DFT results

Sr4CrOsTc2O12 (P-1) by r²SCAN => density 6.72 g/cm³, energy above competing phases 7 meV/atom, cohesive energy 5.69 eV/atom
triclinic Te4I3Cl (P-1) by r2SCAN+D4 => density 4.89 g/cm³, energy above competing phases 47 meV/atom
Mn2Co4GeSi (P4/mmm) by GGA-PBE => density 8.09 g/cm³, energy above competing phases 1 meV/atom, cohesive energy 4.85 eV/atom, states at Fermi level 0.32 per eV per atom
trigonal Hf2TeS3 (P-3m1) by rev-vdW-DF2 => density 6.76 g/cm³, states at Fermi level 0.18 per eV per atom
zinc-blende CdS (F-43m), +1.5% biaxial strain in the (110) plane by GGA-PBEsol => density 4.789 g/cm³, mean distance to the nearest neighbour 2.532 Å, shortest distance from S to its first shell of neighbours 2.532 Å, longest distance from S to its first shell of neighbours 2.538 Å, strain normal to the (110) plane -1.495 % [experiment: unstrained CdS (cubic, F-43m): density = 4.82 g/cm³]
rhombohedral ZrWC2 (R-3m), spin-unpolarized by GGA-PBE => density 10.76 g/cm³, cohesive energy 7.98 eV/atom, states at Fermi level 0.29 per eV per atom
Sr3Bi4I2 (I4/mmm) by r2SCAN+rVV10 => density 6.94 g/cm³, energy above competing phases 22 meV/atom, cohesive energy 3.21 eV/atom
Heusler Co2HfSn (Fm-3m) by r²SCAN => density 11.45 g/cm³, energy above competing phases -61 meV/atom, cohesive energy 5.16 eV/atom, states at Fermi level 0.18 per eV per atom [experiment: density = 11.56 g/cm³ (AlCu2Mn type, X-ray density)]
Ba3In2I8 (C2) by r2SCAN+rVV10 => density 4.94 g/cm³, energy above competing phases 49 meV/atom, cohesive energy 3.38 eV/atom
trigonal Ni19O20 (P-3m1) by r2SCAN+U => density 6.44 g/cm³, energy above competing phases 62 meV/atom, states at Fermi level 0.03 per eV per atom
monoclinic MnCrMoO6 (C2/m) by r²SCAN => density 5.51 g/cm³, energy above competing phases 22 meV/atom, cohesive energy 5.44 eV/atom
orthorhombic HfTaCo (Fddd) by GGA-PBE => density 13.95 g/cm³, energy above competing phases 32 meV/atom, cohesive energy 6.77 eV/atom, states at Fermi level 0.90 per eV per atom
hexagonal La2Co2Te (P63/mmc) by r²SCAN => density 6.77 g/cm³, energy above competing phases 58 meV/atom, cohesive energy 4.62 eV/atom, states at Fermi level 0.40 per eV per atom
orthorhombic LuCrB4 (Cmmm), spin-unpolarized by r²SCAN => density 8.04 g/cm³, cohesive energy 6.12 eV/atom, states at Fermi level 0.059 per eV per atom
hexagonal BaSn5 (P6/mmm) by GGA-PBEsol => density 6.549 g/cm³, mean distance to the nearest neighbour 3.276 Å, lattice constant a 6.418 Å, lattice constant c 5.195 Å, mean distance from the Sn site to its first shell of neighbours 3.197 Å [experiment: a = 5.368, c = 7.097 Å (hexagonal, AlB2-derived variant, 300 K, powder x-ray diffraction with Si internal standard)]
tetragonal GaSn2Cl5 (I4/mcm) by r2SCAN+rVV10 => density 3.89 g/cm³, energy above competing phases 67 meV/atom, cohesive energy 3.16 eV/atom
A15 Mo3Os (Pm-3n) by r²SCAN => density 12.94 g/cm³, energy above competing phases 26 meV/atom, cohesive energy 6.24 eV/atom, states at Fermi level 0.91 per eV per atom [experiment: density = 13.1 g/cm³ (approximate)]
tetragonal TiTaRu2 (P4/mmm) by r²SCAN => density 11.91 g/cm³, mean distance to the nearest neighbour 2.678 Å, lattice constant a 3.094 Å, lattice constant c 6.280 Å, mean distance from the Ru site to its 12 nearest neighbours 2.822 Å
rock-salt KBr by GGA-PBEsol => density 2.843 g/cm³, mean distance to the nearest neighbour 3.263 Å, lattice constant a 6.527 Å, mean distance from the Br site to its 6 nearest neighbours 3.263 Å [experiment: density = 2.819 g/cm³, a = 6.599 Å (rock salt)]
rhombohedral Mg2CoWO6 (R3) by r2SCAN+U => density 6.08 g/cm³, energy above competing phases 34 meV/atom
tetragonal Ag(BF4)F (P4/n) by r²SCAN => density 4.01 g/cm³, energy above competing phases -43 meV/atom, cohesive energy 4.25 eV/atom
δ′-Ti2N (I41/amd) by r²SCAN => density 4.83 g/cm³, energy above competing phases 16 meV/atom, cohesive energy 6.16 eV/atom, states at Fermi level 0.41 per eV per atom [experiment: Ti2N (P42/mnm): density = 4.913 g/cm³ (X-ray density)]
orthorhombic W2OsB2 (Cmmm), spin-unpolarized by r²SCAN => density 17.09 g/cm³, cohesive energy 7.46 eV/atom, states at Fermi level 0.501 per eV per atom
hexagonal WIrP (P-62m), spin-unpolarized by r²SCAN => density 16.11 g/cm³, cohesive energy 6.47 eV/atom, states at Fermi level 0.17 per eV per atom
orthorhombic Cs2LiAsO4 (Cmc21) by GGA-PBE => density 4.32 g/cm³, energy above competing phases -7 meV/atom, cohesive energy 4.08 eV/atom
tetragonal CdZnS2 (P-4m2) by GGA-PBEsol => density 4.584 g/cm³, mean distance to the nearest neighbour 2.384 Å, lattice constant a 3.934 Å, lattice constant c 5.662 Å, mean distance from the S site to its 4 nearest neighbours 2.426 Å
orthorhombic CsLuZnTe3 (Cmcm) by r2SCAN+rVV10 => density 6.03 g/cm³, energy above competing phases -25 meV/atom, cohesive energy 3.68 eV/atom
orthorhombic BaZrF6 (Cmme) by r²SCAN => density 4.74 g/cm³, energy above competing phases 9 meV/atom, cohesive energy 5.79 eV/atom
orthorhombic EuPdSb (Pnma) by r²SCAN => density 8.85 g/cm³, cohesive energy 4.01 eV/atom, states at Fermi level 0.82 per eV per atom
tetragonal Pt5In6 (P4/mmm) by GGA-PBE => density 12.90 g/cm³, energy above competing phases 110 meV/atom, cohesive energy 4.16 eV/atom, states at Fermi level 0.38 per eV per atom
orthorhombic TlAuSe (Cmme) by r2SCAN+rVV10 => density 9.61 g/cm³, cohesive energy 3.20 eV/atom
orthorhombic GdZn2 (Imma) by GGA-PBE => density 7.73 g/cm³, energy above competing phases -35 meV/atom, cohesive energy 2.36 eV/atom, states at Fermi level 0.91 per eV per atom